DFT results

* CaHgBr2 (R-3m): DFT (LDA) atomic volume 35.5 Å3/atom
* Y4Mg3Ir2 (P2/m): DFT-r2SCAN atomic volume 25.0 Å3/atom
* FexIn1−xPO4 (x = 0.25) (Cmcm), chemically disordered alloy: r²SCAN+U atomic volume 11.8 Å3/atom
* Ba2V5As5 (I4/m): DFT-r2SCAN atomic volume 23.0 Å3/atom
* Cu5Ge2Te7 (C2): r²SCAN+rVV10 atomic volume 26.0 Å3/atom
* TaW4Ru (P-3m1): rMS-RPBEl atomic volume 15.8 Å3/atom
* Be8CoIrAl2 (P-4m2), +1% axial strain in the [100] direction: PET-OMAD-S (machine-learned potential) atomic volume 9.2 Å3/atom
* CuGaS0.5Se1.5 (I-42d), random alloy: DFT-r2SCAN atomic volume 21.0 Å3/atom
* SrMgTe2 (Pnma): r²SCAN+rVV10 atomic volume 35.5 Å3/atom
* C14H10CdN6S2 (P-1): r²SCAN+rVV10 atomic volume 11.4 Å3/atom [experiment: volume = 12.09 Å³/atom (294 K, diffraction)]
* YCr(BO3)2 (R-3): r²SCAN+U+rVV10 atomic volume 10.1 Å3/atom
* Ba2HfTaO6 (P4/mmm): MACE-MPA-0 (machine-learned potential) atomic volume 14.5 Å3/atom
* Cs3ZnBr5 (I4/mcm): r²SCAN+rVV10 atomic volume 37.7 Å3/atom
* Y3AgSiS7 (P6_3): DFT-r2SCAN atomic volume 20.6 Å3/atom
* rock-salt InTe, +1% axial strain in the [110] direction: DFT (LDA) atomic volume 28.2 Å3/atom [experiment: unstrained InTe (Fm-3m): volume = 29.22 Å³/atom (diffraction)]
* RbLiS (P4/nmm): DFT-r2SCAN atomic volume 23.6 Å3/atom [experiment: volume = 23.67 Å³/atom (diffraction)]